Calculated properties

orthorhombic Hf2 In3 Zn3 (Pmmm) by r2SCAN meta-GGA → N(EF) with SOC 0.27 per eV per atom
tetragonal Ag1 Ti1 Zr1 (P4/nmm) by DFT (PBEsol) → c33 194.2 GPa, c44 57.02 GPa, VRH Poisson's ratio 0.327, vL (polycrystal) 4.954 km/s, polycrystalline transverse sound velocity 2.513 km/s, θD from elastic constants 317.2 K
CClF3 (Cmc21), at 4 GPa by HSE06+D3 → mean atomic volume 13.1 Å3/atom
Cu3GaAl2Se6 (C2) by HSE06 hybrid DFT → theoretical direct band gap 1.92 eV, theoretical band gap in the presence of spin-orbit coupling 1.90 eV
orthorhombic Mg1 Mn2 O8 P2 (Amm2) by r2SCAN + spin-orbit coupling → magnetocrystalline anisotropy K 0.046 MJ/m³, magnetocrystalline energy 0.021 meV per magnetic atom
cubic Nb3 V1 (Fm3̄m) by DFT (PBEsol) → electronic density of states near the Fermi level (within about 0.2 eV) 1.544 states/eV per atom, Fermi-surface average of vF 4.513 10⁵ m/s, polarization-averaged intraband plasma energy 8.149 eV, mean ρ0 × λ over crystal directions 4.161 10⁻¹⁶ Ω m²
tetragonal Au1 Ni2 Y3 (P4/mmm) by DFT-LDA → theoretical bandgap 0.00 eV
MgCdSi2As4 (I-4), Co on Si's site by the study of a defect (r2SCAN, along one configuration coordinate) → full width at half maximum of the defect emission at 300 K 0.17 eV
Cr₂AlC (0001) [P6₃/mmc]/BaBr₂ (001) [Pnma] by r2SCAN+rVV10 (remark: this method failed a lab check: work of separation) → ideal work of separation (W_sep) 0.89 J m-2
defect chalcopyrite cadmium gallium selenide by r2SCAN+rVV10 → bulk modulus K 41 GPa; vs observed: bulk modulus 41.5 GPa (experimental value quoted from Grzechnik et al.)
trigonal Fe1 Gd1 O6 Te1 (P3̄1c) by r2SCAN+U → mean atomic volume 12.8 Å3/atom
hexagonal B2 Ni7 Sc3 (P6₃/mmc) by r2SCAN meta-GGA → formation energy from the elements -0.55 eV/atom
Ca2Rh3Ir2B4 (Fmmm) by r2SCAN meta-GGA → intraband plasma frequency 3.52 eV, √⟨v_F²⟩ 4.17 ×10⁵ m/s, figure of merit ρ0λ 18.6 ×10⁻¹⁶ Ω m², minimum plasma energy ħω_p 3.17 eV, maximum plasma energy ħω_p 3.81 eV, figure of merit ρλ along the optimal transport axis 16.8 ×10⁻¹⁶ Ω m²
monoclinic Rh2 Ti2 Zn3 (C2/m) by r2SCAN meta-GGA → 450 nm reflectance 47 %, 550 nm reflectance 52 %, 633 nm reflectance 53 %, 650 nm reflectance 53 %
tetragonal N1 O1 Ti2 (P4/mmm) by r2SCAN meta-GGA → minimum titanium–nitrogen bond distance d_min 2.12 Å, minimum titanium–oxygen bond distance d_min 2.12 Å
triclinic C₁₇H₁₃FO₄S (P1̄) by r2SCAN+rVV10 → E_hull 278 meV per atom, energy of cohesion 5.12 eV/atom, density 1.66 g cm⁻³